According to DFT-PBE, zincblende ZnO (-1% isotropic strain within the (001) plane) has a theoretical smallest direct gap of 0.701 eV. Experimentally, unstrained ZnO (zinc blende, F-43m) has a band gap of 3.27 eV.

According to DFT-PBE, a sheet of Al2SeS (two layers, parallel, Se over S) has a theoretical smallest direct gap of 2.493 eV.

According to PBE0@PBE, Cs2Zn2Cl3Br3 (P-6m2, #187) has a theoretical smallest direct gap of 5.511 eV.

At the revPBE+D3(BJ) level, InGaO3 (R-3) (+2.4% biaxial strain in the (0001) plane, other dimensions held) shows a theoretical smallest direct gap of 1.695 eV. As measured, unstrained InGaO3 (β-Ga2O3 type, C2/m) has a band gap of 3.3 eV (approximate).

At the PBE0 level, zincblende CdS (under an applied pressure of 0.5 GPa) shows a theoretical smallest direct gap of 2.899 eV. In the lab, CdS (sphalerite, F-43m) at ambient pressure shows a band gap of 2.42 eV (298 K).

According to GW (G0W0@PBE), gamma-CuI has a theoretical smallest direct gap of 2.124 eV. Measurements on it find a band gap of 2.95 eV (298 K).

At the rVV10 level, GeScSb3S7 (P3m1, #156) shows a theoretical smallest direct gap of 0.693 eV.

At the GW (G0W0@PBE) level, BN (F-43m) (-2% biaxial strain in the (001) plane) shows a theoretical smallest direct gap of 11.07 eV. In the lab, BN (hexagonal layered, P63/mmc) shows a smallest direct gap of 6.36 eV (film, 300 K, photocurrent excitation spectroscopy).

At the HSE06@PBE level, a sheet of BiSbSTe2 (two layers, turned 180°, Te over Sb) shows a theoretical smallest direct gap of 0.934 eV.

At the PBE+D3 level, LaOI (P4/nmm) shows a theoretical smallest direct gap of 3.196 eV. Measurements on it find an optical gap of 4.82 eV (powder, diffuse reflectance edge).

According to DFT-PBEsol, InGa3O6 (R3, #146) (+3% isotropic strain within the (0001) plane) has a theoretical smallest direct gap of 2.077 eV. Measurements on In0.5Ga1.5O3 (alloy, monoclinic beta-Ga2O3 type (dominant), C2/m) find a band gap of 4.55 eV (film).

At the GW (G0W0@PBE) level, InP (+2.4% [110] uniaxial strain) shows a theoretical smallest direct gap of 1.036 eV. As measured, unstrained InP (zincblende, F-43m) has a band gap of 1.34 eV (300 K, direct).

At the GW (G0W0@PBE) level, ZnSe (-0.8% isotropic strain within the (001) plane) shows a theoretical smallest direct gap of 2.396 eV. As measured, unstrained ZnSe (F-43m) has a band gap of 2.58 eV (298 K).

According to HSE06@PBE, wurtzite ZnS (P63mc, #186) (-3% isotropic strain within the (0001) plane) has a theoretical smallest direct gap of 3.444 eV. Experiment gives unstrained ZnS (2H, P63mc) a band gap of 3.91 eV (2 K, gap at Gamma).

According to GW (G0W0@PBEsol), Al2O3 (R-3) has a theoretical smallest direct gap of 8.653 eV. As measured, Al2O3 (α, R-3c) has a band gap of 8.8 eV (300 K).

At the HSEsol level, β-SbO2 (C2/c) shows a theoretical smallest direct gap of 3.373 eV. Experiment gives SbO2 (Pna21) a band gap of 3.26 eV (powder, UV-vis absorption at room temperature).